| Compound | Theory | Volume [Å³ per atom] | expt. |
|---|---|---|---|
| B11 CuTi | DFT-r2SCAN | 14.1 | volume = 14.22 Å³/atom (diffraction) |